Calculated properties

CuNiLi5Si2 (space group P3m1)
functional: PBEsol
calculated density: 3.09 g/cc
total density of states (TDOS) at EF: 0.42 per eV per atom

ordered SnS1.5Se0.5 (space group P3m1), I on the S site (IS) (site 1 of 3), x_I = 8.33%
functional: LDA
calculated max. energy gap near EF: 0.407 eV
calculated energy separation between the highest filled and lowest empty states: 0.000 eV

V2SiO4 (space group P-3m1)
functional: r2SCAN
atomic volume: 10.8 A^3/atom

CoScSi2 (space group Pnma)
functional: r2SCAN
calculated density: 4.81 g/cc
cohesion energy: 5.20 eV per atom
total density of states (TDOS) at EF: 0.20 per eV per atom

BiAcSb2O8 (space group C2)
functional: r2SCAN
magnetization M: 0.00 μB/atom

ordered K1.5Li0.5O (space group Pn-3m), under 4 GPa pressure
functional: r2SCAN
calculated band gap Eg: 2.31 eV

ZB indium phosphide, under 2 GPa pressure
functional: r2SCAN
atomic volume: 25.0 A^3/atom
measured: InP (F-43m) at ambient pressure: volume 25.41 Å³/atom (diffraction)

ScZn2NaO4 (space group R-3m), temperature: 300, carriers: electrons, doping: 19
functional: r2SCAN
AMSET input high-frequency relative permittivity: 3.8
total (electronic + ionic) dielectric constant passed to AMSET: 11.6
effective polar-optical-phonon (POP) energy: 67 meV
longitudinal modulus used as AMSET input: 205 GPa

Sb3O4Cl (space group P2/c)
functional: r2SCAN
calculated density: 5.26 g/cc
formation energy with respect to competing phases: 1 meV/atom
cohesion energy: 3.91 eV per atom

InSr2 (space group I4/mmm)
functional: r2SCAN
formation energy from the elements: -0.39 eV per atom

CoCeF6 (space group R-3)
functional: r2SCAN+U
calculated density: 4.11 g/cc
formation energy with respect to competing phases: 43 meV/atom

defect chalcopyrite mercury gallium selenide (space group I-4), [001] axis strained uniaxially by +1.5%
functional: PBEsol
remark: doubtful
static relative permittivity: 13.4

MnNiTl2Br6 (space group P2_1/c)
functional: r2SCAN+U+rVV10
magnetization M: 0.30 μB/atom

AgCsS (space group Cmcm)
functional: optB86b-vdW
magnetization M: 0.00 μB/atom

Li4MgSeS2 (space group R-3m), temperature: 300, bands: hse06, carriers: holes, doping: 19
functional: AMSET (r2SCAN's bands fitted to HSE06's, with spin-orbit coupling)
Fröhlich scattering fraction for holes in the impurity-free crystal at 300 K: 83 %
inverse hole lifetime due to polar phonons in the impurity-free crystal at 300 K: 83.5 per ps
AMSET-predicted Seebeck coefficient α at nh = 10¹⁹ cm⁻³ and T = 300 K: 288 μV K⁻¹

antiperovskite trisodium oxybromide
functional: r2SCAN+rVV10
calculated density: 2.98 g/cc
formation energy with respect to competing phases: -7 meV/atom
cohesion energy: 3.12 eV per atom

calcite calcium carbonate, (0001) biaxial strain, ε = +0.8%
functional: PBEsol
remark: doubtful
lattice contribution to the thermal conductivity normal to the c axis at 300 K: 3.199 W m⁻¹ K⁻¹
measured: unstrained CaCO3 (R-3c): thermal conductivity 0.046 W/(cm K) (single crystal, in the basal plane, at 273 or 293 K)

Sr3P4 (space group Fdd2)
functional: r2SCAN+rVV10
calculated band gap Eg: 1.08 eV

PbHgPd3Se2 (space group R-3m)
functional: r2SCAN
calculated density: 9.93 g/cc
formation energy with respect to competing phases: 1 meV/atom
cohesion energy: 3.34 eV per atom
total density of states (TDOS) at EF: 0.38 per eV per atom

UAl2O6 (space group P-31m), temperature: 300
functional: Boltzmann equation in PET-OMat, on a structure that the potential relaxed and DFT didn't
MLIP-BTE ⟨κ_lat⟩ at 300 K: 18.88 W m⁻¹ K⁻¹
largest eigenvalue of the κl tensor at 300 K (MLIP + BTE): 19.07 W m⁻¹ K⁻¹
κL along the lowest-κ direction at 300 K (MLIP, BTE): 18.78 W m⁻¹ K⁻¹
κph anisotropy ratio (max/min, 300 K, MLFF + BTE): 1.02
average isotopically pure lattice thermal conductivity at 300 K (BTE, machine-learning potential): 18.90 W m⁻¹ K⁻¹
mean frequency-normalised phonon linewidth at 300 K from MLIP-based Boltzmann transport: 1.1 %

LiNbO3-type ReLiO3
functional: r2SCAN
formation energy from the elements: -1.87 eV per atom

YTlS2 (space group R-3m)
functional: PBEsol
compression modulus: 52 GPa

α-silicon nitride
functional: PBE
calculated Eg^dir: 4.722 eV
measured: optical gap 5.6 eV (powder, diffuse reflectance edge)

cubic cesium strontium chloride
functional: PBEsol+D3
atomic volume: 34.6 A^3/atom